r2SCAN meta-GGA gives Ag3AsS4 [P-43n] (remark: has imaginary modes) an optical permittivity ε_opt of 7.44, an ionic permittivity of 6.27, an index of refraction of 2.73, an optical anisotropy Δn of 0.000, an electronic zero-frequency reflectivity R(0) of 0.215 and an electronic polarizability of 28.2 Å³ per formula unit.

HSE06 hybrid DFT predicts that a silicon self-interstitial (Si_i) in sinoite (disilicon dinitride oxide) has a triple donor level (3+/2+) above E_v of 0.38 eV, a triple donor level (3+/2+) below E_c of 6.21 eV, a double donor level (2+/1+) above E_v of 2.64 eV, a double donor level (2+/1+) below E_c of 3.95 eV, a donor level (1+/0) above E_v of 3.85 eV and a donor level (1+/0) below E_c of 2.73 eV.

r2SCAN+rVV10 predicts that RbLaPuCl6 [P-31c, no. 163] has a magnetic moment of 0.67 μB per atom.

PET-OMat-S (machine-learned potential) predicts that HfVPd10 [C2/m, no. 12] has an average volume per atom of 15.4 A^3/atom.

r2SCAN with HSE06 band edges gives an aluminum-for-hafnium substitution (AlHf) in ordered Hf0.875Zr0.125O2 [P-1, no. 2] (Wyckoff position 2i (0.33, 0.09, 0.97)) an acceptor level (0/1-) above E_v of 1.11 eV and an acceptor level (0/1-) below E_c of 4.48 eV.

r2SCAN+U predicts that CrReO4 [C2/m, no. 12] (remark: may be too low, without LO-TO splitting) has a maximum phonon frequency of 830 cm-1.

r2SCAN meta-GGA gives Ce2OS2 [Pnma, no. 62] a volume magnetization μ_0M of 0.21 T.

r2SCAN meta-GGA gives ZrTi2Ni [Cmcm, no. 63] a CIE 1976 lightness of 79, a CIELAB red-green coordinate a* of 3, a CIELAB b* (+ yellow, − blue) of 3 and a chroma C* of 4.

HSE06 hybrid DFT predicts that ordered W0.75Mo0.25S2 [Imm2, no. 44] (external pressure of 2 GPa) has a computed VBM–CBM gap of 1.37 eV. Experimentally, W0.75Mo0.25S2 (alloy, P63/mmc) has a band gap of 2.27 eV (1 layer, 300 K, scanning tunnelling spectroscopy).

r2SCAN meta-GGA predicts that the SrAgVO4 (001) surface [P21/m, no. 11] (top layer O, then Ag and V, from the bulk band edges) has a surface electron affinity χ of 3.84 eV.

r2SCAN meta-GGA gives LiBiB2O5 [C2/c, no. 15] an average electron effective mass of 0.88 m0.

r2SCAN meta-GGA gives the La5Ir4Sn10 (210) surface [P4/mbm, no. 127] (top layer Sn (out of LaSn2), then LaIrSn (out of LaIr2Sn2), LaSn, LaSn (out of LaSn2) and Sn) a WF of 3.96 eV.